Computed values

formula & symmetry & system & method & remark & cell volume per atom [Å^3/atom] & expt. \\
\hline
GdAl$_{0.125}$Ga$_{0.875}$O$_{3}$ & #62 & substitutionally disordered alloy & r2SCAN & - & 11.1 & - \\
I$_{2}$Li$_{4}$O & #139 & - & SevenNet-0 (machine-learned potential) & - & 19.9 & - \\
InBi & P4/nmm & +4.5% biaxial strain in the (100) plane & r2SCAN & - & 33.0 & unstrained InBi (P4/nmm): volume = 29.88 Å³/atom (diffraction) \\
Pt$_{6}$WZn & #123 & - & PBEsol & - & 14.8 & - \\
F$_{5}$SrTi & #15 & - & LDA & - & 15.3 & - \\
Na4Ga3Ge3O12(OH) & P63 & - & r2SCAN & - & 14.6 & - \\
B$_{4}$Cu$_{2}$Mn & #71 & - & r2SCAN+rVV10 & doubtful & 8.5 & - \\
Ca2ScRh5B2 & P4/mbm & - & r2SCAN & - & 14.6 & - \\
Bi$_{2}$HgSn & #166 & - & r2SCAN+rVV10 & - & 29.7 & - \\
ordered Mg$_{0.5}$Zn$_{0.5}$F$_{2}$ & #63 & - & r2SCAN & - & 12.7 & - \\
F$_{5}$K$_{2}$P & #107 & - & mBEEF & - & 16.6 & - \\
rock-salt zinc oxide & #225 & - & PET-OMat-S (machine-learned potential) & - & 10.2 & ZnO (P63mc): volume = 11.90 Å³/atom (293 K, diffraction) \\